DFT results

According to PET-OMAD-S (machine-learned potential), barium strontium oxide (BaSr3O4) (Pm-3m, #221) has a transverse sound velocity vt of the polycrystalline aggregate of 3.058 km s⁻¹ and a θD from elastic constants of 386.1 K.

At the r2SCAN meta-GGA level, barium cerium tungsten oxide (Ba2CeWO6) (Fm-3m, #225) shows a magnetic moment of 0.20 Bohr magnetons per atom.

According to DFT (PBEsol), potassium lithium niobium oxide (KLi2NbO4) (Ama2, #40) has a thermal pressure coefficient at 300 K (PBEsol) of 2.92 MPa/K.

According to r2SCAN meta-GGA, aluminum niobium molybdenum oxide (AlNbMoO7) (R3, #146) has a calculated density of 2.83 g/cc, a formation energy with respect to competing phases of 34 meV/atom and an E_coh per atom of 6.21 eV atom⁻¹.

At the r2SCAN+D4 level, TiSe2O6 (P-3, #147) shows an E_form of -1.63 eV atom⁻¹.

At the DFT (PBEsol) level, LiBSiO4 (I-4) (remark: without LO-TO splitting) shows a highest phonon wavenumber at q = 0 (without LO–TO splitting) of 976 cm^-1.

According to PBEsol+DMFT at 600 K with no U on the anions, thallium manganese oxide (Tl2MnO4) (C2/m, #12) (double counting: following, kelvin: 600) has a magnetic-ion PDOS normalized to the total DOS at the poorer DMFT gap edge (0 when the gap is absent or determined by a wide band) of 0.0 %.

At the DFT (PBEsol) level, calcium ruthenium phosphide (CaRu2P2) (I4/mmm, #139) shows a calculated density of 6.45 g/cc and a total DOS at the Fermi energy of 0.28 per eV per atom.

At the r2SCAN meta-GGA level, antifluorite Li2Se (Fm-3m) (-0.8% uniaxial strain along [001]) shows an atomic volume of 17.8 A^3/atom. Experimentally, unstrained Li2Se (Fm-3m) has a volume of 18.05 Å³/atom (diffraction).

According to DFT (PBE), AgRb2AsSe4 (Fddd, #70) has a calculated density of 4.02 g/cc, a formation energy with respect to competing phases of 15 meV/atom and an E_coh per atom of 2.78 eV atom⁻¹.

At the rVV10 level, an atomically thin sheet of PbO (plumbous oxide) (P4/nmm, #129) (thickness of 2 layers) shows a cleavage energy of 0.46 J/m^2.

According to HSE06 hybrid DFT, BeSSe4 (I-4, #82) has a calculated bandgap energy of 0.00 eV.

At the DFT (PBEsol) level, ZrTiO4 (zirconium titanate) (P-4m2, #115) shows a calculated bandgap energy of 2.37 eV. In experiments on ZrTiO4 (alloy, Pbcn), the band gap is 3.65 eV (diffuse reflectance at room temperature).

According to r2SCAN meta-GGA, yttrium scandium germanide (YSc3Ge2) (P4/nmm, #129) has a calculated density of 4.63 g/cc, a formation energy with respect to competing phases of 37 meV/atom, an E_coh per atom of 4.79 eV atom⁻¹ and a total DOS at the Fermi energy of 0.63 per eV per atom.

At the SevenNet-l3i5 (machine-learned potential) level, magnesium mercury sulfide (MgHgS2) (P-4m2, #115) shows a GH of 14.92 GPa, a Young's modulus (Voigt–Reuss–Hill average) of 40.40 GPa, an elastic stiffness coefficient c11 of 72.13 GPa, an elastic stiffness coefficient c12 of 29.54 GPa, an elastic stiffness coefficient c13 of 39.88 GPa and an elastic stiffness coefficient c33 of 54.49 GPa.

At the PBEsol+DMFT at 600 K with no U on the anions level, sodium lutetium iron oxide (Na5Lu3Fe2O10) (C2/m, #12) (double counting: following, kelvin: 600) shows a magnetic-ion PDOS normalized to the total DOS at the poorer DMFT gap edge (0 when the gap is absent or determined by a wide band) of 0.0 %.